DFT results

Within DFT-r2SCAN, MgPt3ZnB [P213, #198] is found to have a bulk modulus of 195 GPa.

Within r2SCAN+U, BiCuNiO4 [Imma] is found to have a log moment slope with log volume of 0.34 and a hydrostatic bulk modulus of 130 GPa.

WCrRh6 [P4/mmm, #123] was studied in DFT-r2SCAN, where its shear modulus equals 164 GPa, its Young's modulus equals 409 GPa, its Poisson ratio equals 0.25, its density equals 12.8 g/cm³, its hydrostatic bulk modulus equals 269 GPa and its universal anisotropy index equals 0.34.

Within EAM (force field), WMoPt4 [P4/mmm, #123] (+1.6% [001] uniaxial strain) is found to have a lowest optical phonon at the zone centre (negative if imaginary) of 45.15 cm⁻¹.

Within GW (G₀W₀@r2SCAN), Ag2AlF5 [Immm, #71] is found to have a theoretical band gap of 4.8 eV.

Within optB86b-vdW, LiCa3OsO6 [R-3c, #167] is found to have a volume of 12 Å³/atom. In the lab, LiCa3OsO6 (R-3c) shows a volume of 12.17 Å³/atom (290 K, diffraction).

MnCo2Al [Fm-3m] (+1.5% biaxial strain in the (001) plane, other dimensions held) was studied in DFT (LDA), where its orbital moment of the most magnetic element equals 0.027 μB.

Within DFT-r2SCAN, Ca3Ga2Ge3O12 garnet is found to have an energy above hull of 0.0 meV/atom, a cohesive energy of 5.35 eV/atom and a density of 4.83 g/cm³.